DFT results

r2SCAN gives IrPSe in P213 a shortest P–Se bond length of 2.32 Å and a shortest Ir–P bond length of 2.36 Å. r2SCAN gives Pt3Ta2 in Cmcm, orthorhombic an electronic DOS in a window of about ±0.2 eV centered on the Fermi energy of 0.832 states/eV per atom. MACE-MPA-0 (machine-learned potential) predicts that B2BaO6Pb in R-3, rhombohedral has a wavenumber of the lowest-lying optical phonon at the Brillouin zone centre (negative if imaginary) of 67.48 cm⁻¹. r2SCAN + SOC predicts that holes in the valence band of filled skutterudite Fe4P12Th (remark: The undoped crystal's own electrons and holes change the coefficient by 10 μV/K or more up to 10¹⁸ per cm³ at 900 K, and the second set's often at heavier doping and lower temperature too. Those values hang on the gap, and on giving electrons and holes the same relaxation time. r2SCAN usually makes a gap too narrow. HSE06 gives these bands a gap of 1.05 eV) has a peak relaxation-time-normalized power factor at 300 K with S at least 100 μV K⁻¹ in absolute value of 2.2 ×10¹⁰ W/(m K² s) and a peak relaxation-time-normalized power factor at 600 K with S at least 100 μV K⁻¹ in absolute value of 7.1 ×10¹⁰ W/(m K² s). r2SCAN+U gives Bi2NiSnO6 in P21/c a highest spin moment in any atom-centred sphere of 1.71 Bohr magnetons, a splitting between spin-up and spin-down bands averaged over the top 1 eV of filled states of 0.037 eV, an average spin splitting in the lowest 1 eV of unoccupied states of 0.058 eV and an energy difference E_non-AM − EAM between the most stable non-altermagnetic and altermagnetic orders of 0.1 meV per magnetic atom. r2SCAN predicts that BeSiZr in P63/mmc, hexagonal has a L* of 77, a redness (a*) of 0.00, a CIELAB b* of 3 and a chroma C* of 3. r2SCAN predicts that BaRh2Ge2 in P21/c has a shortest Rh–Ge bond length of 2.38 Å and a shortest Ba–Rh bond length of 3.25 Å. r2SCAN + SOC gives Sn2B2O5 in P1 a spin-orbit-induced spin splitting in the valence band of 7 meV, a conduction-band spin splitting Δc of 0.00 meV and a conduction-band spin-splitting coefficient α of 0.05 eV Å. r2SCAN predicts that the Au2CsSn2(001) surface in I4/mmm, tetragonal (remark: perhaps lowered by a distortion) has a γ_surf of 0.35 J/m². HSE06 predicts that a zinc antisite on the copper site (Zn_Cu) in AlCuSe4Zn2 in I-42m, tetragonal has a (+/0) defect level above the top of the valence band of 2.21 eV and a (+/0) defect level below the bottom of the conduction band of 0.02 eV. r2SCAN gives Zr3V3N in Fd-3m a calculated energy gap of 0.00 eV. r2SCAN gives ordered BaRu2As1.5P0.5 in Amm2, orthorhombic a ρ of 7.353 g cm⁻³, a mean nearest-neighbor separation of 2.565 Å, a unit cell dimension a of 5.841 Å, a b-axis length of 5.841 Å, a unit cell dimension c of 12.37 Å and an average distance from the Ba site to its 20 nearest neighbors of 3.706 Å. r2SCAN+rVV10 with HSE06 band edges gives B2 LiTl(110) on cubic La2Hf2O7(110) (remark: this method failed a lab check: a barrier's change between two metals on one substrate) a Schottky barrier Φn of 1.59 eV and a Schottky barrier Φp of 4.32 eV. r2SCAN predicts that CaAuSi2 in P63/mmc has a ρ of 5.979 g cm⁻³, a mean nearest-neighbor separation of 2.659 Å, a unit cell dimension a of 4.112 Å, a unit cell dimension c of 11.12 Å and an average distance from the Au site to its 6 nearest neighbors of 2.531 Å. r2SCAN predicts that Ag9Sc3Zn2 in Immm, orthorhombic has a spectral width of the hyperbolic regime of 0.00 eV and an average interband ε₂ between 800 and 2500 nm of 44. r2SCAN predicts that AsLaRu2Si in I4mm, tetragonal has a c-axis resistivity scaling figure of merit (ρ0λ) of 10.20 10⁻¹⁶ Ω m². r2SCAN+rVV10 predicts that the Ca(111)–B-terminated ScB2(0001) interface has an interfacial work of separation of 3.45 J/m², a wetting angle of 0 ° and a vertical distance across the interface of 1.91 Å. r2SCAN+rVV10 with HSE06 band edges predicts that fluorine on the selenium site (F_Se) in ordered SiSe1.5S0.5 in Cm, monoclinic (site 2a at 0.12 0 0.35, in the growth that favours it most) has an E_form at the VBM (q = +1) of 0.67 eV, an E_form at the VBM (q = 0) of 1.71 eV and an E_form at the VBM (q = -1) of 3.68 eV. r2SCAN with HSE06 band edges predicts that an interstitial hydrogen atom (H_i) in B2CsNbO6 in Pmn21, orthorhombic (in the growth that favours it most) has a midgap formation energy of -0.12 eV. r2SCAN gives ordered SrZr0.25Ti0.75O3 in P4/mmm, tetragonal an energy above the hull (EAH) of 34 meV/atom, an atomisation energy per atom of 6.51 eV/atom and a ρ of 5.14 g cm⁻³. r2SCAN gives InNiSr in C2/m, monoclinic an average net Bader charge per Sr atom of 1.31 e, an average net Bader charge per Ni atom of -0.74 e and an average net Bader charge per In atom of -0.58 e. HSE06+D3(BJ) predicts that H2O4S in C2/c, monoclinic (at 1.5 GPa) has a wavenumber of the lowest-lying optical phonon at the Brillouin zone centre (negative if imaginary) of 55.95 cm⁻¹. r2SCAN predicts that Rb3LiZn2F8 in P-3m1 has a formation enthalpy of -2.80 eV/atom. a hydrogen-like model (on r2SCAN's band mass) gives selenium on the arsenic site (Se_As) in ordered BeGe0.5Si0.5As2 in I-4, tetragonal (remark: a hydrogen-like estimate) a position of the defect's donor level below E_CBM of 0.03 eV and a min(ET − EV, EC − ET) for the deepest defect level of 0.03 eV. r2SCAN+rVV10 predicts that Cmc21 Si2N2O(100) on P42/mnm SnO2(101), fit 2 has a shortest interatomic distance across the interface of 1.69 Å. rev-vdW-DF2 predicts that NiPS3 in C2/m has a site-resolved spin magnetic moment of Ni of 1.08 Bohr magnetons. In the lab, it shows an ordered moment of 1.05 μB (monoclinic layered honeycomb, for Ni, quoted from earlier experiment). r2SCAN+rVV10 predicts that MnTiS4 in P2/m has a calculated energy gap of 0.17 eV. rMS-RPBEl predicts that Cu2Ni5V in I4/mmm, tetragonal has an electronic DOS in a window of about ±0.2 eV centered on the Fermi energy of 0.734 states/eV per atom. r2SCAN+rVV10 predicts that a trigonal PtSe2(0001)/fluorite-type PtIn2(111) stack has an interfacial work of separation of 0.83 J/m², a shortest interatomic distance across the interface of 2.65 Å and a work function difference (PtSe2 minus PtIn2) of 0.80 eV. r2SCAN gives the BaNi2P4(100) surface in Cccm, orthorhombic (no spin) a WF of 3.83 eV. r2SCAN gives a randomly mixed alloy of Zn0.743Pb0.257Se in F-43m, cubic (remark: The cell didn't keep the structure that is given, since its atoms moved up to 1.6 Å from their sites and it was strained by 9%, so its values are those of a distorted form) a formation enthalpy of -0.71 eV/atom. r2SCAN gives the Ru(3d) photoemission peak of Ru2Sn3 in P-4c2, tetragonal (reference: ruthenium, in space group 194) a Fermi-level-referenced binding energy (BE) of 279.46 eV, a core-level binding energy shift of -0.54 eV, an initial-state term of the binding energy shift ΔEB of -0.77 eV and a final-state contribution to the core-level shift of 0.24 eV.